Calculated properties

HSE06 hybrid DFT predicts that AgP4Br (No. 4) has a computed minimum direct band gap of 1.26 eV.
HSE06 hybrid DFT gives Zr2NaSe3Br3 (No. 157) a computed minimum direct band gap of 3.09 eV.
HSE06 hybrid DFT predicts that KAu3Se2 (P-3m1) has a computed minimum direct band gap of 2.28 eV.
r²SCAN+U gives MnSrCl4 (No. 88) a computed minimum direct band gap of 5.08 eV.
HSE06 hybrid DFT predicts that NaAcPo2 (R-3m) has a computed minimum direct band gap of 2.30 eV, a mass density of 7.02 g cm⁻³ and an energy relative to competing phases of -23 meV/atom.
When In2BaSe4 (Fddd) is measured, the band gap is 2.62 eV (single crystal, 11 K, optical energy gap). HSE06 hybrid DFT gives In2BaSe4 (No. 62) a computed minimum direct band gap of 1.27 eV.
HSE06 hybrid DFT predicts that antiperovskite SnSr3O has a computed minimum direct band gap of 0.18 eV.
When BaIF (P4/nmm) is measured, the density is 5.45 g/cm³ (Eu-doped). HSE06+D3 predicts that matlockite-type BaIF (P4/nmm) has a computed minimum direct band gap of 4.81 eV, a mass density of 5.67 g cm⁻³ and an energy relative to competing phases of -66 meV/atom.
HSE06 hybrid DFT predicts that BaTlCsTe3 (No. 63) has a computed minimum direct band gap of 0.98 eV.
HSE06 hybrid DFT gives RbCsSe (No. 129) a computed minimum direct band gap of 2.73 eV.
HSE06 hybrid DFT predicts that ZrLi2TeO6 (No. 146) has a computed minimum direct band gap of 5.34 eV, a mass density of 5.13 g cm⁻³ and an energy relative to competing phases of 1 meV/atom.
In experiments on WSrO4 (I41/a), the density is 6.35 g/cm³ (scheelite, calculated from X-ray cell). HSE06 hybrid DFT predicts that scheelite-type WSrO4 has a computed minimum direct band gap of 6.18 eV, a computed Eg^SOC of 6.13 eV, a mass density of 6.26 g cm⁻³ and an energy relative to competing phases of -134 meV/atom.
In experiments on CaSiF6 (phase not stated), the density is 2.662 g/cm³ (290.7 K). r²SCAN0 gives CaSiF6 (No. 166) a computed minimum direct band gap of 11.60 eV, a mass density of 3.58 g cm⁻³ and an energy relative to competing phases of 45 meV/atom.
HSE06 hybrid DFT predicts that Sc2TeO6 (No. 136) has a computed minimum direct band gap of 4.35 eV.
r2SCAN meta-GGA predicts that EuLi2GeS4 (No. 121) has a computed minimum direct band gap of 0.39 eV.
In experiments on CdTl2GeSe4 (I-42m), the band gap is 1.71 eV (tetragonal) and the density is 6.995 g/cm³ (tetragonal, calculated from X-ray lattice parameters). HSEsol gives CdTl2GeSe4 (No. 121) a computed minimum direct band gap of 0.99 eV, a mass density of 7.12 g cm⁻³ and an energy relative to competing phases of -9 meV/atom.
HSE06 hybrid DFT predicts that TiCu2O3 (No. 12) has a computed minimum direct band gap of 2.30 eV, a mass density of 5.31 g cm⁻³ and an energy relative to competing phases of 62 meV/atom.
r2SCAN meta-GGA gives Cr2BaH4O (No. 107) a computed minimum direct band gap of 0.83 eV.
HSE06 hybrid DFT gives MgHfN2 (I41/amd) a computed minimum direct band gap of 1.80 eV, a mass density of 8.59 g cm⁻³ and an energy relative to competing phases of -148 meV/atom.
r2SCAN meta-GGA gives Hf4Lu2O11 (No. 8) a computed minimum direct band gap of 4.20 eV.
DFT (PBE) gives In2CaP2 (No. 194) a computed minimum direct band gap of 0.46 eV.
r²SCANh predicts that PdK2H4 (No. 123) has a computed minimum direct band gap of 2.67 eV and a mass density of 2.46 g cm⁻³.
In experiments on HgCl2 (Pnma), the band gap is 4.4 eV. HSE06 hybrid DFT predicts that HgCl2 (No. 62) has a computed minimum direct band gap of 4.13 eV.
HSE06 hybrid DFT gives Li2GeSiO5 (No. 1) a computed minimum direct band gap of 5.83 eV.
HSE06 hybrid DFT gives MgSeO3 (No. 62) a computed minimum direct band gap of 5.93 eV.
r2SCAN meta-GGA predicts that Ga3Na3S4 (No. 12) has a computed minimum direct band gap of 1.59 eV.
HSE06 hybrid DFT gives AuAgBr2 (No. 12) a computed minimum direct band gap of 2.51 eV.
r2SCAN meta-GGA predicts that Li12K2S7 (No. 174) has a computed minimum direct band gap of 4.69 eV.
HSE06 hybrid DFT gives Al2CaSe4 (No. 166) a computed minimum direct band gap of 1.68 eV.
When AlKSiO4 (P63) is measured, the density is 2.61 g/cm³ (kalsilite, hexagonal, specific gravity of mineral). HSE06 hybrid DFT predicts that low kalsilite (AlKSiO4) has a computed minimum direct band gap of 6.38 eV, a mass density of 2.58 g cm⁻³ and an energy relative to competing phases of -47 meV/atom.
When CsB3O5 (P212121) is measured, the optical gap is 7.42 eV (absorption edge). HSE06 hybrid DFT gives CsB3O5 (No. 9) a computed minimum direct band gap of 7.19 eV.
r²SCAN+rVV10 predicts that LuAsO4 (No. 88) has a computed minimum direct band gap of 4.61 eV.